DFT results

According to r2SCAN+U+rVV10, MoOsScZnBa₄O₁₂ [#59] has a bulk modulus of 157 GPa. According to r2SCAN, Ru₂AcB₂ [#70] has a field gradient Vzz (Ac) of -13.2 ×10²¹ V/m², a field gradient's asymmetry (Ac) of 0.39, a field gradient Vzz (Ru) of 13.4 ×10²¹ V/m², a field gradient's asymmetry (Ru) of 0.44, a quadrupole coupling size (Ru) of 149 MHz and a highest NQR line (Ru) of 43.2 MHz. At the r2SCAN+rVV10 level, In₂SbS₂ [#164] shows a computed band gap of 0.00 eV. At the r2SCAN level, NbTa₃C [#12] shows an elastic constant (C11) of 330 GPa, an elastic constant (C12) of 174 GPa, an elastic constant (C13) of 131 GPa, an elastic constant (C22) of 373 GPa, an elastic constant (C23) of 149 GPa and an elastic constant (C33) of 362 GPa. At the r2SCAN level, CsMoO₆P [#70] shows an elastic constant (C11) of 70.6 GPa, an elastic constant (C12) of 32.2 GPa, an elastic constant (C13) of 37.3 GPa, an elastic constant (C22) of 84.4 GPa, an elastic constant (C23) of 21.5 GPa and an elastic constant (C33) of 124 GPa. At the r2SCAN+rVV10 level, a random alloy of Sn0.257Sr0.743Te [Fm-3m] shows a volume of 35.9 Å³/atom. According to r2SCAN, Mo4Co2C [Fd-3m] has an elastic constant (C11) of 479 GPa, an elastic constant (C12) of 188 GPa and an elastic constant (C44) of 129 GPa. According to r2SCAN+rVV10, CdF₂(111)/MoSe₂(0001) has a work of separation of 0.345 J/m², a shortest distance across of 2.95 Å and an interface dipole of 0.400 eV. At the PBEsol level, BaCaCu2Si2 [P-3m1] shows an elastic constant C33 of 78.31 GPa, an elastic constant C44 of 31.97 GPa, a Drude plasma energy (mean over directions) of 4.769 eV, a Drude plasma energy (in the basal plane) of 5.542 eV, a Drude plasma energy (along c) of 2.606 eV and a resistivity times mean free path, ρλ (mean over directions) of 12.46 10⁻¹⁶ Ω m². According to r2SCAN, orthorhombic BeSiN₂ has a vibrational free energy (50 K) of 118 meV/atom, a vibrational free energy (100 K) of 117 meV/atom, a vibrational free energy (200 K) of 116 meV/atom, a vibrational free energy (298 K) of 111 meV/atom, a vibrational free energy (600 K) of 69 meV/atom and a vibrational free energy (1000 K) of -34 meV/atom. As measured, TaLaN2O (alloy, Imma) has a band gap of 2.0 eV (optical measurement). At the rSCAN level, TaLaN₂O [#26] shows a computed smallest direct gap of 1.857 eV. At the r2SCAN level, CuY₃SiS₇ [#173] shows an electron mass (in the ab plane) of 0.98 m_e and an electron mass (along c) of 0.73 m_e. According to r2SCAN, Ca4Ga2Al [R-3m] has a mean Bader charge (Ca) of 1.27 e, a mean Bader charge (Ga) of -2.05 e and a mean Bader charge (Al) of -0.96 e. At the HSE06 level, Sn₂Pr₂O₇ pyrochlore (remark: 4f levels left out) shows a computed least direct gap of 4.39 eV and a computed band gap with spin-orbit coupling of 4.38 eV. Experimentally, ScLiCs2Cl6 (R-3m) at ambient pressure has a volume of 27.66 Å³/atom (diffraction). At the PET-MAD-S 1.6 (machine-learned potential) level, ScLiCs₂Cl₆ [#225] (P = 1 GPa) shows a volume of 26.0 Å³/atom. According to r2SCAN, GaPdMg₄ [#97] has an energy of formation of -0.36 eV/atom. At the r2SCAN level, Al₂CoTa₃C [#227] shows a mean Bader charge (Ta) of 0.98 e, a mean Bader charge (Co) of -2.90 e, a mean Bader charge (Al) of 1.03 e and a mean Bader charge (C) of -2.11 e. According to LDA, AlMn [#221] (biaxially strained by +0.8% in the (001) plane) has a net moment of 0.88 μB/atom. At the MEAM (force field) level, NiCo₅ [#123] (remark: without LO-TO splitting) shows a top optical phonon of 287 cm-1. According to r2SCAN, W₂Ta [#12] has a reflectance (450 nm) of 52 %, a reflectance (550 nm) of 53 %, a reflectance (633 nm) of 57 % and a reflectance (650 nm) of 58 %. At the r2SCAN+rVV10 level, Ca₃PCl₃ perovskite shows an elastic constant (C11) of 109 GPa, an elastic constant (C12) of 13.7 GPa and an elastic constant (C44) of 22.9 GPa. At the r2SCAN level, Ca2P2Se6 [P21/c] (at 600 K) shows a median free path (heat carriers) of 8.5 nm, a median speed (heat carriers) of 2.0 km/s and a median lifetime (heat carriers) of 3.9 ps. As measured, UAs2 (P4/nmm) has a formation enthalpy of -251 kJ/mol (298 K). According to rev-vdW-DF2, UAs₂ [#129] has an energy of formation of -0.67 eV/atom. At the r2SCAN+rVV10 level, Bi₂IrBa₆ [#14] shows a states at the Fermi level of 0.24 per eV per atom. At the BEEF-vdW level, the (10-10) surface of Ir7Rh2 [P-31m] (8.1 Å film) (remark: doubtful) shows a density of states within about 0.2 eV of the Fermi level of 1.294 states/eV per atom. According to r2SCAN+rVV10, Fm-3m NdS(100) on Fm-3m Au(100) has a work of separation of 2.02 J/m², a shortest distance across of 3.18 Å and a contact potential of -2.78 eV. According to r2SCAN, La₂P [#139] ((001) biaxial strain, ε_∥ = -2.25%, ε_⊥ = 0) has a density of states within about 0.2 eV of the Fermi level of 1.150 states/eV per atom, an energy relative to the unstrained cell of 13.66 meV/atom and a mean in-plane stress, positive in tension of -3.687 GPa. At the HSE06 level, InBi₈Ag₇Cs₁₆Br₄₈ [#148] shows a volume of 38.0 Å³/atom. According to r2SCAN, NdK₃Si₂O₇ [#193] has an electron mass (in the ab plane) of 0.63 m_e and an electron mass (along c) of 0.53 m_e. At the r2SCAN level, Ru₂Dy₃Ge₃ [#63] shows a states at the Fermi level per eV per atom of its element (Dy 5d) of 0.41, a states at the Fermi level per eV per atom of its element (Ru 4d) of 0.52, a states at the Fermi level per eV per atom of its element (Ge 4s) of 0.020 and a states at the Fermi level per eV per atom of its element (Ge 4p) of 0.19. According to r2SCAN, rhombohedral BiBaO₃ (remark: has imaginary modes) has a highest polar longitudinal frequency of 525 cm-1. At the r2SCAN level, K2Cr2HAsO10 [P3221] shows a distance to the next valence band of 0.00 eV.